First-principles data

Calculations on CaY2Ge4O12 [Cmme] with DFT-r2SCAN yield a Cv (T = 50 K) of 51 J/(mol K), a Cv (T = 100 K) of 148 J/(mol K), a Cv (T = 200 K) of 279 J/(mol K), a Cv (T = 298 K) of 350 J/(mol K), a Cv (T = 600 K) of 433 J/(mol K) and a Cv (T = 1000 K) of 458 J/(mol K).
Calculations on BaCaGa4O8 [No. 44] with DFT-r2SCAN yield a Cv (T = 50 K) of 55 J/(mol K), a Cv (T = 100 K) of 127 J/(mol K), a Cv (T = 200 K) of 218 J/(mol K), a Cv (T = 298 K) of 269 J/(mol K), a Cv (T = 600 K) of 323 J/(mol K) and a Cv (T = 1000 K) of 339 J/(mol K).
Calculations on breyite (CaSiO3) [P-1] with DFT-r2SCAN yield a Cv (T = 50 K) of 10.0 J/(mol K), a Cv (T = 100 K) of 33.0 J/(mol K), a Cv (T = 200 K) of 65.5 J/(mol K), a Cv (T = 298 K) of 84.5 J/(mol K), a Cv (T = 600 K) of 110.0 J/(mol K) and a Cv (T = 1000 K) of 118.5 J/(mol K). Measurements on it find a heat capacity of 86.5 J/(mol K) (wollastonite, 292 to 324 K, mean over 19-51 C, natural mineral).
With r2SCAN+U, we obtain for La2NiTiO6 [P21/c] a Cv (T = 50 K) of 33 J/(mol K), a Cv (T = 100 K) of 87 J/(mol K), a Cv (T = 200 K) of 164 J/(mol K), a Cv (T = 298 K) of 201 J/(mol K), a Cv (T = 600 K) of 235 J/(mol K) and a Cv (T = 1000 K) of 244 J/(mol K).
Calculations on Fe7Ir [No. 229] with DFT-r2SCAN yield a Cv (T = 50 K) of 29.6 J/(mol K), a Cv (T = 100 K) of 100.0 J/(mol K), a Cv (T = 200 K) of 164.0 J/(mol K), a Cv (T = 298 K) of 182.4 J/(mol K), a Cv (T = 600 K) of 195.2 J/(mol K) and a Cv (T = 1000 K) of 197.6 J/(mol K).
With r2SCAN+rVV10, we obtain for InTe [Fm-3m] a Cv (T = 50 K) of 31.8 J/(mol K), a Cv (T = 100 K) of 44.2 J/(mol K), a Cv (T = 200 K) of 48.4 J/(mol K), a Cv (T = 298 K) of 49.2 J/(mol K), a Cv (T = 600 K) of 49.8 J/(mol K) and a Cv (T = 1000 K) of 49.8 J/(mol K). Measurements on InTe (I4/mcm) find a heat capacity of 50.68 J/(mol K) (298.15 K, adiabatic calorimetry).
Calculations on Gd2IrO6 [No. 19] with DFT-r2SCAN yield a Cv (T = 50 K) of 35.1 J/(mol K), a Cv (T = 100 K) of 81.0 J/(mol K), a Cv (T = 200 K) of 142.2 J/(mol K), a Cv (T = 298 K) of 175.5 J/(mol K), a Cv (T = 600 K) of 209.7 J/(mol K) and a Cv (T = 1000 K) of 218.7 J/(mol K).
With DFT-r2SCAN, we obtain for Ba2CuHgO4 [No. 123] a Cv (T = 50 K) of 55.2 J/(mol K), a Cv (T = 100 K) of 105.6 J/(mol K), a Cv (T = 200 K) of 153.6 J/(mol K), a Cv (T = 298 K) of 173.6 J/(mol K), a Cv (T = 600 K) of 192.0 J/(mol K) and a Cv (T = 1000 K) of 196.8 J/(mol K).
Calculations on Y(SeO3)F [No. 11] with DFT-r2SCAN yield a Cv (T = 50 K) of 30.0 J/(mol K), a Cv (T = 100 K) of 63.0 J/(mol K), a Cv (T = 200 K) of 99.0 J/(mol K), a Cv (T = 298 K) of 118.2 J/(mol K), a Cv (T = 600 K) of 139.2 J/(mol K) and a Cv (T = 1000 K) of 145.8 J/(mol K).
With r2SCAN+rVV10, we obtain for Sr3SnSe4 [No. 25] a Cv (T = 50 K) of 93.6 J/(mol K), a Cv (T = 100 K) of 159.2 J/(mol K), a Cv (T = 200 K) of 188.0 J/(mol K), a Cv (T = 298 K) of 194.4 J/(mol K), a Cv (T = 600 K) of 198.4 J/(mol K) and a Cv (T = 1000 K) of 199.2 J/(mol K).
With DFT-r2SCAN, we obtain for RhSnSbO6 [No. 102] a Cv (T = 50 K) of 16.2 J/(mol K), a Cv (T = 100 K) of 58.5 J/(mol K), a Cv (T = 200 K) of 123.3 J/(mol K), a Cv (T = 298 K) of 161.1 J/(mol K), a Cv (T = 600 K) of 204.3 J/(mol K) and a Cv (T = 1000 K) of 216.9 J/(mol K).
With DFT-r2SCAN, we obtain for La4Rh3 [No. 220] a Cv (T = 50 K) of 114.8 J/(mol K), a Cv (T = 100 K) of 155.4 J/(mol K), a Cv (T = 200 K) of 169.4 J/(mol K), a Cv (T = 298 K) of 172.2 J/(mol K), a Cv (T = 600 K) of 174.3 J/(mol K) and a Cv (T = 1000 K) of 174.3 J/(mol K).
With DFT-r2SCAN, we obtain for LaCr4Al8 [No. 139] a Cv (T = 50 K) of 42 J/(mol K), a Cv (T = 100 K) of 150 J/(mol K), a Cv (T = 200 K) of 257 J/(mol K), a Cv (T = 298 K) of 291 J/(mol K), a Cv (T = 600 K) of 316 J/(mol K) and a Cv (T = 1000 K) of 321 J/(mol K).
With DFT-r2SCAN, we obtain for InTa7O19 [No. 188] a Cv (T = 50 K) of 89 J/(mol K), a Cv (T = 100 K) of 221 J/(mol K), a Cv (T = 200 K) of 405 J/(mol K), a Cv (T = 298 K) of 505 J/(mol K), a Cv (T = 600 K) of 618 J/(mol K) and a Cv (T = 1000 K) of 651 J/(mol K).
With DFT-r2SCAN, we obtain for Ru2Al3 [I4/mmm] a Cv (T = 50 K) of 13.0 J/(mol K), a Cv (T = 100 K) of 48.5 J/(mol K), a Cv (T = 200 K) of 92.5 J/(mol K), a Cv (T = 298 K) of 108.0 J/(mol K), a Cv (T = 600 K) of 120.5 J/(mol K) and a Cv (T = 1000 K) of 123.0 J/(mol K).
Calculations on Cu(IO3)2·2H2O [No. 14] with r2SCAN+rVV10 yield a Cv (T = 50 K) of 48 J/(mol K), a Cv (T = 100 K) of 110 J/(mol K), a Cv (T = 200 K) of 186 J/(mol K), a Cv (T = 298 K) of 231 J/(mol K), a Cv (T = 600 K) of 297 J/(mol K) and a Cv (T = 1000 K) of 330 J/(mol K).
Calculations on Ta5B6 [Cmmm] with DFT-r2SCAN yield a Cv (T = 50 K) of 26 J/(mol K), a Cv (T = 100 K) of 81 J/(mol K), a Cv (T = 200 K) of 151 J/(mol K), a Cv (T = 298 K) of 197 J/(mol K), a Cv (T = 600 K) of 250 J/(mol K) and a Cv (T = 1000 K) of 265 J/(mol K).
With DFT-r2SCAN, we obtain for Ca(OH)Cl [P63mc] a Cv (T = 50 K) of 15.6 J/(mol K), a Cv (T = 100 K) of 38.8 J/(mol K), a Cv (T = 200 K) of 63.2 J/(mol K), a Cv (T = 298 K) of 74.8 J/(mol K), a Cv (T = 600 K) of 86.4 J/(mol K) and a Cv (T = 1000 K) of 90.4 J/(mol K).
Calculations on Ni15Ti4O24 [No. 164] with r2SCAN+U yield a Cv (T = 50 K) of 64 J/(mol K), a Cv (T = 100 K) of 280 J/(mol K), a Cv (T = 200 K) of 636 J/(mol K), a Cv (T = 298 K) of 817 J/(mol K), a Cv (T = 600 K) of 993 J/(mol K) and a Cv (T = 1000 K) of 1045 J/(mol K).
Calculations on Ca4RuO6 [No. 167] with DFT-r2SCAN yield a Cv (T = 50 K) of 24 J/(mol K), a Cv (T = 100 K) of 90 J/(mol K), a Cv (T = 200 K) of 182 J/(mol K), a Cv (T = 298 K) of 222 J/(mol K), a Cv (T = 600 K) of 260 J/(mol K) and a Cv (T = 1000 K) of 268 J/(mol K).
With r2SCAN+U, we obtain for CoP2O6 [C2/c] a Cv (T = 50 K) of 18.0 J/(mol K), a Cv (T = 100 K) of 53.1 J/(mol K), a Cv (T = 200 K) of 107.1 J/(mol K), a Cv (T = 298 K) of 141.3 J/(mol K), a Cv (T = 600 K) of 190.8 J/(mol K) and a Cv (T = 1000 K) of 210.6 J/(mol K).
With DFT-r2SCAN, we obtain for TaW3 [Fm-3m] a Cv (T = 50 K) of 24.0 J/(mol K), a Cv (T = 100 K) of 64.4 J/(mol K), a Cv (T = 200 K) of 88.8 J/(mol K), a Cv (T = 298 K) of 94.8 J/(mol K), a Cv (T = 600 K) of 98.4 J/(mol K) and a Cv (T = 1000 K) of 99.2 J/(mol K).
With r2SCAN+U, we obtain for brannerite-type MnV2O6 [C2/m] a Cv (T = 50 K) of 21.6 J/(mol K), a Cv (T = 100 K) of 67.5 J/(mol K), a Cv (T = 200 K) of 130.5 J/(mol K), a Cv (T = 298 K) of 164.7 J/(mol K), a Cv (T = 600 K) of 204.3 J/(mol K) and a Cv (T = 1000 K) of 216.9 J/(mol K).
With r2SCAN+U, we obtain for chrysoberyl-type BeCr2O4 a Cv (T = 50 K) of 4.2 J/(mol K), a Cv (T = 100 K) of 23.8 J/(mol K), a Cv (T = 200 K) of 76.3 J/(mol K), a Cv (T = 298 K) of 112.7 J/(mol K), a Cv (T = 600 K) of 154.0 J/(mol K) and a Cv (T = 1000 K) of 166.6 J/(mol K).
With DFT-r2SCAN, we obtain for In6AsO12 [R-3] a Cv (T = 50 K) of 70 J/(mol K), a Cv (T = 100 K) of 169 J/(mol K), a Cv (T = 200 K) of 304 J/(mol K), a Cv (T = 298 K) of 376 J/(mol K), a Cv (T = 600 K) of 445 J/(mol K) and a Cv (T = 1000 K) of 464 J/(mol K).
Calculations on Tl2SnF6 [No. 164] with DFT-r2SCAN yield a Cv (T = 50 K) of 89.1 J/(mol K), a Cv (T = 100 K) of 134.1 J/(mol K), a Cv (T = 200 K) of 178.2 J/(mol K), a Cv (T = 298 K) of 198.9 J/(mol K), a Cv (T = 600 K) of 216.9 J/(mol K) and a Cv (T = 1000 K) of 221.4 J/(mol K).
With DFT-r2SCAN, we obtain for Bi2CrO6 [No. 41] a Cv (T = 50 K) of 53.1 J/(mol K), a Cv (T = 100 K) of 96.3 J/(mol K), a Cv (T = 200 K) of 150.3 J/(mol K), a Cv (T = 298 K) of 177.3 J/(mol K), a Cv (T = 600 K) of 207.9 J/(mol K) and a Cv (T = 1000 K) of 217.8 J/(mol K).
With r2SCAN+U, we obtain for DyNi(SO4)(OH)3 [No. 62] a Cv (T = 50 K) of 31 J/(mol K), a Cv (T = 100 K) of 78 J/(mol K), a Cv (T = 200 K) of 146 J/(mol K), a Cv (T = 298 K) of 191 J/(mol K), a Cv (T = 600 K) of 257 J/(mol K) and a Cv (T = 1000 K) of 286 J/(mol K).
Calculations on BiScS3 [No. 161] with DFT-r2SCAN yield a Cv (T = 50 K) of 34.5 J/(mol K), a Cv (T = 100 K) of 73.5 J/(mol K), a Cv (T = 200 K) of 106.0 J/(mol K), a Cv (T = 298 K) of 115.5 J/(mol K), a Cv (T = 600 K) of 122.5 J/(mol K) and a Cv (T = 1000 K) of 124.0 J/(mol K).
With DFT-r2SCAN, we obtain for SrZnF4 [I41/a] a Cv (T = 50 K) of 34.2 J/(mol K), a Cv (T = 100 K) of 74.4 J/(mol K), a Cv (T = 200 K) of 115.8 J/(mol K), a Cv (T = 298 K) of 132.0 J/(mol K), a Cv (T = 600 K) of 144.6 J/(mol K) and a Cv (T = 1000 K) of 147.6 J/(mol K).
With r2SCAN+rVV10, we obtain for AgMg2GaSe4 [I-42m] a Cv (T = 50 K) of 69.6 J/(mol K), a Cv (T = 100 K) of 125.6 J/(mol K), a Cv (T = 200 K) of 172.8 J/(mol K), a Cv (T = 298 K) of 186.4 J/(mol K), a Cv (T = 600 K) of 196.0 J/(mol K) and a Cv (T = 1000 K) of 198.4 J/(mol K).
Calculations on GaTiF6 [P-1] with r2SCAN+U yield a Cv (T = 50 K) of 25.6 J/(mol K), a Cv (T = 100 K) of 74.4 J/(mol K), a Cv (T = 200 K) of 136.0 J/(mol K), a Cv (T = 298 K) of 164.0 J/(mol K), a Cv (T = 600 K) of 188.8 J/(mol K) and a Cv (T = 1000 K) of 196.0 J/(mol K).